Calculated properties

GGA-PBEsol run on ordered CdAs0.75P1.25 (P2, #3) finished: shear modulus (Hill average) = 24.84 GPa, Young's modulus (Hill average) = 63.92 GPa, highest zone-centre vibration of the computed cell = 434.6 cm⁻¹, energy of mixing from CdAs2 and CdP2 in the I4122 structure = 17.61 meV/atom, Poisson's ratio (Hill average) = 0.287, longitudinal speed of sound in a polycrystal = 4.060 km/s
GFN1-xTB (tight binding) run on Ir7Rh (Fm-3m, #225) finished: shear modulus (Hill average) = 107.7 GPa, Young's modulus (Hill average) = 276.2 GPa, elastic constant C11 = 346.9 GPa, elastic constant C12 = 142.9 GPa, elastic constant C44 = 111.7 GPa, Poisson's ratio (Hill average) = 0.282
PET-MAD-S 1.6 (machine-learned potential) run on Sc8Te7Se5 (Pm) finished: shear modulus (Hill average) = 25.38 GPa, Young's modulus (Hill average) = 65.06 GPa, highest zone-centre vibration of the computed cell = 255.1 cm⁻¹, Poisson's ratio (Hill average) = 0.282, longitudinal speed of sound in a polycrystal = 3.885 km/s, transverse speed of sound in a polycrystal = 2.142 km/s
PET-OMat-S (machine-learned potential) run on Pb2Si11C (Imm2) finished: shear modulus (Hill average) = 34.74 GPa, Young's modulus (Hill average) = 90.31 GPa, Poisson's ratio (Hill average) = 0.300, longitudinal speed of sound in a polycrystal = 5.417 km/s, transverse speed of sound in a polycrystal = 2.896 km/s, elastic Debye temperature = 348.8 K
PET-OMat-S (machine-learned potential) run on IrPtAg2Cu6 (Pm) finished: shear modulus (Hill average) = 52.79 GPa, Young's modulus (Hill average) = 141.6 GPa, highest zone-centre vibration of the computed cell = 238.2 cm⁻¹, energy of mixing from PtAgCu3 and IrAgCu3 in the R3m structure = 11.09 meV/atom, Poisson's ratio (Hill average) = 0.341, longitudinal speed of sound in a polycrystal = 4.302 km/s
PET-OMat-S (machine-learned potential) run on NiB4 (R-3m, #166) finished: shear modulus (Hill average) = 154.6 GPa, Young's modulus (Hill average) = 382.2 GPa, elastic constant C11 = 384.6 GPa, elastic constant C12 = 121.6 GPa, elastic constant C13 = 165.1 GPa, elastic constant C33 = 541.0 GPa
MACE-MPA-0 (machine-learned potential) run on AlScPAs (P3m1, #156) finished: shear modulus (Hill average) = 15.31 GPa, Young's modulus (Hill average) = 42.64 GPa, elastic constant C11 = 92.35 GPa, elastic constant C12 = 49.27 GPa, elastic constant C13 = 54.72 GPa, elastic constant C33 = 93.40 GPa
PET-OMat-S (machine-learned potential) run on Al2GaN2P (I-4m2, #119) finished: shear modulus (Hill average) = 67.22 GPa, Young's modulus (Hill average) = 172.3 GPa, elastic constant C11 = 229.0 GPa, elastic constant C12 = 56.85 GPa, elastic constant C13 = 105.7 GPa, elastic constant C33 = 189.4 GPa
MACE-MPA-0 (machine-learned potential) run on Mo3Nb2Hf (Cmmm, #65) finished: shear modulus (Hill average) = 58.54 GPa, Young's modulus (Hill average) = 161.7 GPa, Poisson's ratio (Hill average) = 0.381, longitudinal speed of sound in a polycrystal = 5.432 km/s, transverse speed of sound in a polycrystal = 2.380 km/s, elastic Debye temperature = 308.4 K
GGA-PBEsol run on SrCaAu2As2 (Imm2) finished: shear modulus (Hill average) = 33.10 GPa, Young's modulus (Hill average) = 85.09 GPa, highest zone-centre vibration of the computed cell = 210.9 cm⁻¹, Poisson's ratio (Hill average) = 0.285, longitudinal speed of sound in a polycrystal = 3.689 km/s, transverse speed of sound in a polycrystal = 2.022 km/s
MACE-MPA-0 (machine-learned potential) run on Rb6OSe2 (P-3m1) finished: shear modulus (Hill average) = 8.87 GPa, Young's modulus (Hill average) = 22.03 GPa, elastic constant C11 = 28.22 GPa, elastic constant C12 = 6.28 GPa, elastic constant C13 = 8.18 GPa, elastic constant C33 = 26.53 GPa
WC run on Ga2AlP2As (I-4m2) finished: shear modulus (Hill average) = 46.18 GPa, Young's modulus (Hill average) = 115.6 GPa, elastic constant C11 = 148.1 GPa, elastic constant C12 = 28.99 GPa, elastic constant C13 = 55.77 GPa
PET-OMat-S+D3(BJ) (machine-learned potential) run on Ca2SCl2 (R-3m, #166) finished: shear modulus (Hill average) = 15.34 GPa, Young's modulus (Hill average) = 38.62 GPa, elastic constant C11 = 70.63 GPa, elastic constant C12 = 18.77 GPa, elastic constant C13 = 13.48 GPa, elastic constant C33 = 29.82 GPa
PET-MAD-S 1.6 (machine-learned potential) run on ordered Mg0.2Cd0.8Se (R3m, #160) finished: shear modulus (Hill average) = 16.01 GPa, Young's modulus (Hill average) = 43.23 GPa, elastic constant C11 = 73.85 GPa, elastic constant C12 = 37.66 GPa, elastic constant C13 = 32.70 GPa, elastic constant C33 = 79.86 GPa
PET-OMAD-S+D3(BJ) (machine-learned potential) run on Al2Ga2In3P7 (R3m, #160) finished: shear modulus (Hill average) = 34.97 GPa, Young's modulus (Hill average) = 91.21 GPa, elastic constant C11 = 130.7 GPa, elastic constant C12 = 53.47 GPa, elastic constant C13 = 45.49 GPa, elastic constant C33 = 148.4 GPa
SevenNet-0 (machine-learned potential) run on Rb2LiIrO6 (Fm-3m) finished: shear modulus (Hill average) = 13.54 GPa, Young's modulus (Hill average) = 37.53 GPa, elastic constant C11 = 57.50 GPa, elastic constant C12 = 53.13 GPa, elastic constant C44 = 35.36 GPa, Poisson's ratio (Hill average) = 0.385
SevenNet-0 (machine-learned potential) run on Al3CoRh2Hf3 (P-62m, #189) (remark: doubtful: it relaxed to a cell whose proportions differ from the given one's by over 8%) finished: shear modulus (Hill average) = 24.27 GPa, Young's modulus (Hill average) = 69.05 GPa, elastic constant C11 = 185.5 GPa, elastic constant C12 = 148.8 GPa, elastic constant C13 = 137.3 GPa, elastic constant C33 = 146.4 GPa
PET-OMat-S (machine-learned potential) run on CaIrAu (Imma) finished: shear modulus (Hill average) = 47.75 GPa, Young's modulus (Hill average) = 125.7 GPa, Poisson's ratio (Hill average) = 0.316, longitudinal speed of sound in a polycrystal = 3.826 km/s, transverse speed of sound in a polycrystal = 1.985 km/s, elastic Debye temperature = 245.3 K
optB88-vdW run on SnSr3Se (Pm-3m, #221) finished: shear modulus (Hill average) = 19.86 GPa, Young's modulus (Hill average) = 49.87 GPa, elastic constant C11 = 87.00 GPa, elastic constant C12 = 7.43 GPa, elastic constant C44 = 11.98 GPa, Poisson's ratio (Hill average) = 0.255
GGA-PBEsol run on HfBi2CdO6 (R3, #146) finished: shear modulus (Hill average) = 27.12 GPa, Young's modulus (Hill average) = 74.53 GPa, elastic constant C11 = 177.7 GPa, elastic constant C12 = 126.4 GPa, elastic constant C13 = 59.71 GPa
GGA-PBEsol run on CuSbTe (Pnma) finished: shear modulus (Hill average) = 20.28 GPa, Young's modulus (Hill average) = 53.93 GPa, Poisson's ratio (Hill average) = 0.330, longitudinal speed of sound in a polycrystal = 3.572 km/s, transverse speed of sound in a polycrystal = 1.801 km/s, elastic Debye temperature = 198.7 K
SevenNet-l3i5 (machine-learned potential) run on Y6Zn3AlGa2 (Immm) finished: shear modulus (Hill average) = 21.05 GPa, Young's modulus (Hill average) = 56.90 GPa, highest zone-centre vibration of the computed cell = 218.2 cm⁻¹, energy of mixing from Y2ZnAl and Y2ZnGa in the Fm-3m structure = 1.235 meV/atom, Poisson's ratio (Hill average) = 0.352, longitudinal speed of sound in a polycrystal = 4.142 km/s
PET-OMat-S (machine-learned potential) run on BiCuSr (P-6m2, #187) finished: shear modulus (Hill average) = 23.65 GPa, Young's modulus (Hill average) = 58.67 GPa, elastic constant C11 = 86.18 GPa, elastic constant C12 = 28.66 GPa, elastic constant C13 = 17.32 GPa, elastic constant C33 = 52.93 GPa
r²SCAN run on LiVPtZn (F-43m) finished: shear modulus (Hill average) = 71.02 GPa, Young's modulus (Hill average) = 185.1 GPa, elastic constant C11 = 200.1 GPa, elastic constant C12 = 134.5 GPa, elastic constant C44 = 118.3 GPa
GGA-PBEsol run on AlB2P2Sb (P3m1) finished: shear modulus (Hill average) = 73.75 GPa, Young's modulus (Hill average) = 180.0 GPa, elastic constant C11 = 206.5 GPa, elastic constant C12 = 52.90 GPa, elastic constant C13 = 47.82 GPa
LDA run on PoCl (C2/m, #12) (remark: doubtful: it relaxed to a cell whose proportions differ from the given one's by over 8%) finished: shear modulus (Hill average) = 13.69 GPa, Young's modulus (Hill average) = 34.82 GPa, Poisson's ratio (Hill average) = 0.272
GGA-PBEsol run on In4GeBi2Te (I-42m, #121) finished: shear modulus (Hill average) = 16.27 GPa, Young's modulus (Hill average) = 42.76 GPa, elastic constant C11 = 52.41 GPa, elastic constant C12 = 31.35 GPa, elastic constant C13 = 30.95 GPa, elastic constant C33 = 53.76 GPa
PET-OMAD-S+D3(BJ) (machine-learned potential) run on Rh4As4Se3S (R3) finished: shear modulus (Hill average) = 83.48 GPa, Young's modulus (Hill average) = 211.4 GPa, highest zone-centre vibration of the computed cell = 347.2 cm⁻¹, energy of mixing from RhAsS and RhAsSe in the P213 structure = 8.072 meV/atom, Poisson's ratio (Hill average) = 0.266, longitudinal speed of sound in a polycrystal = 5.638 km/s
PET-OMAD-S (machine-learned potential) run on alpha-quartz SiO2 finished: shear modulus (Hill average) = 40.87 GPa, Young's modulus (Hill average) = 87.55 GPa, energy relative to the P41212 structure = -0.20 meV/atom, Poisson's ratio (Hill average) = 0.071, longitudinal speed of sound in a polycrystal = 5.857 km/s, transverse speed of sound in a polycrystal = 3.980 km/s [experimental value: shear modulus = 44.1 GPa (single crystal, Hill average of measured single-crystal constants), Young's modulus = 76 GPa (quartz, single crystal, whisker, along whisker axis), Poisson's ratio = 0.082 (trigonal, polycrystal, 293 K, isotropic average from single-crystal data), longitudinal speed of sound = 5900 m/s, or 5.9 km/s (quartz), transverse speed of sound = 4.09 km/s (295 K, Voigt-Reuss-Hill average of measured elastic constants)]
SevenNet-l3i5 (machine-learned potential) run on NiNbTi (Fmmm, #69) finished: shear modulus (Hill average) = 38.81 GPa, Young's modulus (Hill average) = 108.7 GPa, Poisson's ratio (Hill average) = 0.400, longitudinal speed of sound in a polycrystal = 5.668 km/s, transverse speed of sound in a polycrystal = 2.312 km/s, elastic Debye temperature = 314.5 K
GGA-PBEsol run on Cd2STe (P3m1) finished: shear modulus (Hill average) = 14.22 GPa, Young's modulus (Hill average) = 38.87 GPa, elastic constant C11 = 68.08 GPa, elastic constant C12 = 40.14 GPa, elastic constant C13 = 34.84 GPa, elastic constant C33 = 80.77 GPa
SevenNet-l3i5 (machine-learned potential) run on ZnAgAsS4 (I-4, #82) finished: shear modulus (Hill average) = 14.54 GPa, Young's modulus (Hill average) = 37.14 GPa, elastic constant C11 = 42.74 GPa, elastic constant C12 = 21.54 GPa, elastic constant C13 = 21.28 GPa, elastic constant C33 = 37.19 GPa